Computed values

When CaPbTe2 (calcium lead telluride) (space group P4/mmm) is calculated with PET-OMAD-S (machine-learned potential), the directionally averaged linear coefficient of thermal expansion (CTE) at room temperature is 16.98 10⁻⁶/K, the Grüneisen coefficient at a temperature of 300 K is 1.647, the Cp at room temperature is 100.32 J/(mol K) and the entropy (298.15 K) is 193.80 J/(mol K).

We ran PBEsol, quasi-harmonic to first order, at constant pressure, with the electrons' part, if any on NaLaS2 (space group Fd-3m) and found that its molar heat capacity Cp at room temperature using the PBEsol functional is 96.8 J/(mol K).

When ZnIn2S4 (zinc indium sulfide) (space group Imma) (element: Zn) is calculated with PET-MAD, harmonic (on a structure that the potential relaxed and DFT didn't), the first phononic band gap edge ratio from a machine-learned interatomic potential (upper/lower, 1 when there is no gap) is 1.05, the vibrational zero-point energy calculated with a machine learning force field is 35.1 meV atom⁻¹, the MLIP vibrational entropy S_vib at 298 K is 228.2 J/(mol K), the MLIP harmonic CV(298 K) is 160.3 J/(mol K) and the Zn-projected average phonon frequency ⟨ω⟩ (ML potential) is 108 cm-1.

When layered Li2MnO3 (space group C2/m) is calculated with harmonic phonons (r²SCAN+U, with PBEsol+U's Born charges), the ω_upper/ω_lower of the lowest-lying phonon gap (r2SCAN+U, 1 if none) is 1, the E_ZPE (r²SCAN+U) is 77.7 meV atom⁻¹, the lattice vibrational entropy at 298 K from r²SCAN+U harmonic phonons is 79.8 J/(mol K) and the harmonic isochoric heat capacity at 298 K from r2SCAN with a Hubbard U correction is 106.8 J/(mol K).

When Ti2OsC (space group I4mm) is calculated with PET-MAD, by thermodynamic integration, the m.p. (universal ML force field) is 2062 K, the ΔH_fus (uMLIP) is 134.8 kJ/mol and the relative volume change upon melting from a universal machine-learning interatomic potential is 4.5 %.

We ran DFT-PBE on face-centered cubic Pt and found that its directionally averaged linear coefficient of thermal expansion (CTE) at room temperature is 9.564 10⁻⁶/K, its Grüneisen coefficient at a temperature of 300 K is 2.644, its Cp at room temperature is 26.05 J/(mol K) and its entropy (298.15 K) is 42.76 J/(mol K). Experiment gives Pt (Fm-3m) a linear thermal expansion coefficient of 9 10⁻⁶/K (at STP), a Grüneisen parameter of 2.54 (fcc, 298 K, from expansion, compressibility and heat capacity), a heat capacity of 26.5 J/(mol K) (298 K) and a standard entropy of 9.95 cal/(mol K) (Ag type (fcc), 298 K).

When Ba2Cd(BO3)2 (space group R-3m) is calculated with r²SCAN, harmonic, the upper edge divided by lower edge of the lowest-frequency gap in the r2SCAN phonon spectrum (set to 1 without a gap) is 1.59, the E_ZPE (r2SCAN) is 79.7 meV atom⁻¹, the DFT (r2SCAN) vibrational entropy at T = 298 K is 251 J/(mol K) and the Cv (r2SCAN, harmonic, T = 298 K) is 195 J/(mol K).

When B1 MgO (at 3 GPa) is calculated with DFT-PBEsol, the directionally averaged linear coefficient of thermal expansion (CTE) at room temperature is 9.876 10⁻⁶/K, the Grüneisen coefficient at a temperature of 300 K is 1.516, the Cp at room temperature is 37.30 J/(mol K) and the entropy (298.15 K) is 26.88 J/(mol K). As measured, MgO (Fm-3m) at ambient pressure has a Grüneisen parameter of 1.52 (295 K, from measured expansion), a heat capacity of 37.2 J/(mol K) (298 K, microcrystal) and a standard entropy of 27.91 J/(mol K) (microcrystalline). As measured, MgO (cubic, Fm-3m) at ambient pressure has a linear thermal expansion coefficient of 13.8 10⁻⁶/K (single crystal, 298 to 573 K).

We ran PET-OMAD, harmonic, on a structure that the potential relaxed and DFT didn't on Na2CuAu3 (space group R-3m) and found that its first phononic band gap edge ratio from a machine-learned interatomic potential (upper/lower, 1 when there is no gap) is 1.06, its vibrational zero-point energy calculated with a machine learning force field is 22.7 meV atom⁻¹ and its MLIP vibrational entropy S_vib at 298 K is 247.2 J/(mol K).

When Hf5Ge3Si (space group P6_3/mcm) is calculated with a learned potential, harmonic, at constant volume, on a structure that the potential relaxed and DFT didn't, the MLIP harmonic CV(298 K) is 210.6 J/(mol K).

We ran r²SCAN, harmonic on wurtzite AlN (space group P6_3mc) and found that its upper edge divided by lower edge of the lowest-frequency gap in the r2SCAN phonon spectrum (set to 1 without a gap) is 1.07, its E_ZPE (r2SCAN) is 98.9 meV atom⁻¹ and its DFT (r2SCAN) vibrational entropy at T = 298 K is 19.8 J/(mol K). In experiments on it, the standard entropy is 20.17 J/(mol K) (298.15 K).

When intermetallic LiIrGa2 (space group Fm-3m) is calculated with PBEsol with the coupling to phonons, the Sommerfeld constant γ is 6.46 mJ/(mol K²). In the lab, it shows a Sommerfeld coefficient of 5.52 mJ/(mol K²) (by heat capacity, on a polycrystal).